Calculated properties

| compound | space group | case | theory | remark | result | measured |
|---|---|---|---|---|---|---|
| AgMg (110)/HfO2 (210) (polar orthorhombic hafnia structure) interface | - | - | r2SCAN+rVV10 | this method failed a lab check: a work of adhesion's change between two substrates | separation work 1.43 J/m2; Wad (capped at 2γ_metal) 1.43 J/m2; equilibrium contact angle 72 degrees | - |
| Ca2P2S6 | R-3 | - | r2SCAN+rVV10 | - | hole effective mass mh* in the (001) plane 2.3 m_e; hole effective mass along c 1.6 m_e | - |
| Ca3Ga4Zn7 | C2/m | - | r²SCAN | - | ε2 at 0.5 eV excluding the intraband (Drude) term 53; ε2 at 0.75 eV excluding the intraband (Drude) term 46; ε2 at 1 eV excluding the intraband (Drude) term 42; ε2 at 1.25 eV excluding the intraband (Drude) term 41; ε2 at 1.5 eV excluding the intraband (Drude) term 38; ε2 at 2 eV excluding the intraband (Drude) term 24 | - |
| GeHfMo | Pnma | +1.5% biaxial strain in the (100) plane | GGA-PBEsol | - | frequency of the lowest Γ-point optical mode (negative values denote imaginary frequencies) 79.49 1/cm | - |
| CuMg2Pt5 | I4/mmm | - | r²SCAN | - | electronic density of states N(EF) with SO coupling 0.55 per eV per atom; cohesive energy with SOC 4.71 eV per atom | - |
| CdTe | - | - | HSE06+D3 | - | mean atomic volume 33.5 A^3/atom | volume = 34.01 Å³/atom (diffraction) |
| Al9Ir3Sr2 | Cmcm | - | r²SCAN | - | DOS at the Fermi level 0.28 per eV per atom | - |
| MnFe2(PO4)3 | C2/c | - | HSE | - | largest absolute integrated magnetization in any Fe atomic sphere 4.01 μ_B; largest absolute integrated magnetization in any Mn atomic sphere 3.48 μ_B; largest absolute integrated magnetization in any O atomic sphere 0.10 μ_B | - |
| half-Heusler GeIrNb | - | - | r²SCAN | - | shear modulus G 84.0 GPa; E 222 GPa; lateral contraction ratio ν 0.32; density 11.1 g cm⁻³; bulk modulus (K) 206 GPa; universal anisotropy index A^U 0.28 | - |
| Sr1.875Ca1.125SiO | Pnma | disordered solid solution | r2SCAN+rVV10 | - | E_form -1.56 eV per atom | - |
| LaN4PZn2 | I-42m | - | HSE | - | calculated smallest direct band-gap energy Eg,dir 3.75 eV | - |
| BeNa2O4Si | P2_1/c | Na vacancy defect, site 4e at 0.26 0.68 0.14 | r2SCAN with HSE06 band edges | further charges may be stable | acceptor ionization energy (0/-) 1.84 eV; (0/-) thermodynamic transition level below the conduction band edge 4.69 eV | - |